crystal, symmetry, case, functional, remark, mean atomic volume [A^3/atom], experimental value
Ga8Cu3Lu3, Immm, -, r2SCAN, -, 16.7, -
Pd9Fe7, I4/mmm, -, SevenNet-l3i5 (machine-learned potential), not the ground state; doubtful: it relaxed to a cell whose proportions differ from the given one's by over 8%, 14.1, -
Sn3NiCa, Cmmm, -, r2SCAN, -, 23.9, -
Ni4ZrScLa2, Pmm2, -, r2SCAN, -, 19.7, -
C4H16In2N2Sb2Se7, C2/c, -, r2SCAN+rVV10, -, 15.5, "volume 15.86 Å³/atom (296 K, diffraction)"
ZnHg2PbTe4, I-4, -, PBEsol, -, 35.5, -
Al2GaPAs2, I-4m2, -, GFN1-xTB (tight binding), -, 22.2, -
SrMgSi, Pnma, -1% uniaxial strain along [100], PET-MAD-S 1.6 (machine-learned potential), -, 25.3, -